MnPRh (P-62m, Z = 3, X-ray diffraction) by measurement -> unit-cell volume 120.2 Å³
CaTiO3 (cubic perovskite, Pm-3m, 5 atoms per cell, pseudocubic) by measurement -> unit-cell volume 57.07 Å³
ErInAu2 (Heusler type, Fm-3m, 16 atoms per cell, 298 K, cubic cell doubled relative to CsCl cell) by measurement -> unit-cell volume 323.4 Å³
BiPO4 (P21/m, 12 atoms per cell, diffraction) by measurement -> unit-cell volume 161.3 Å³
KNaSO4 (P3m1, 14 atoms per cell, diffraction) by measurement -> unit-cell volume 195.4 Å³
PbO2 (plattnerite, P42/mnm, Z = 2) by measurement -> unit-cell volume 81.87 Å³
SnSe (orthorhombic Pnma layered, Pnma, 8 atoms per cell, 295 K, Pnma setting, X-ray diffraction) by measurement -> unit-cell volume 213 Å³
CrH6C5NClO3 (Cc, Z = 4, 120 K, diffraction) by measurement -> unit-cell volume 806.9 Å³
Sr2Pb3 (P4/mbm, 10 atoms per cell, 293 K, diffraction) by measurement -> unit-cell volume 341.8 Å³
Na2C12O7N2H16S2Br2 (C2, 86 atoms per cell, 293 K, diffraction) by measurement -> unit-cell volume 1025 Å³
SrHg (Pm-3m, Z = 1, diffraction) by measurement -> unit-cell volume 60.33 Å³
La10Se14O (I41/acd, 200 atoms per cell, 293 K, diffraction) by measurement -> unit-cell volume 5339 Å³
Mo3Si (β-W type, Pm-3n, 8 atoms per cell) by measurement -> unit-cell volume 116.9 Å³
Cr2FeS4 (Fd-3m, 56 atoms per cell, diffraction) by measurement -> unit-cell volume 999.4 Å³
TaC (face-centred cubic, Fm-3m, 8 atoms per cell) by measurement -> unit-cell volume 88.42 Å³
Ti4AlN3 (P63/mmc, 16 atoms per cell, diffraction) by measurement -> unit-cell volume 181.3 Å³
CsUCuS3 (Cmcm, 24 atoms per cell, 153 K, diffraction) by measurement -> unit-cell volume 626.6 Å³
GdBi (rock salt, Fm-3m, 8 atoms per cell) by measurement -> unit-cell volume 252.4 Å³
CoAs (Pnma, 8 atoms per cell, diffraction) by measurement -> unit-cell volume 108.2 Å³
EuAuIn2 (Cmcm, 16 atoms per cell, X-ray diffraction) by measurement -> unit-cell volume 389.9 Å³
Ga2MoSe2O10 (Pnma, Z = 4, 293 K, diffraction) by measurement -> unit-cell volume 789.5 Å³
Eu2CuO4 (T', I4/mmm, 14 atoms per cell, ceramic, sintered 1000 C, argon annealed 875 C) by measurement -> unit-cell volume 181.3 Å³
Rb3V5O14 (P31m, Z = 1, 296 K, diffraction) by measurement -> unit-cell volume 346.6 Å³
La2C3 (Pu2C3 type, I-43d, Z = 8) by measurement -> unit-cell volume 686.1 Å³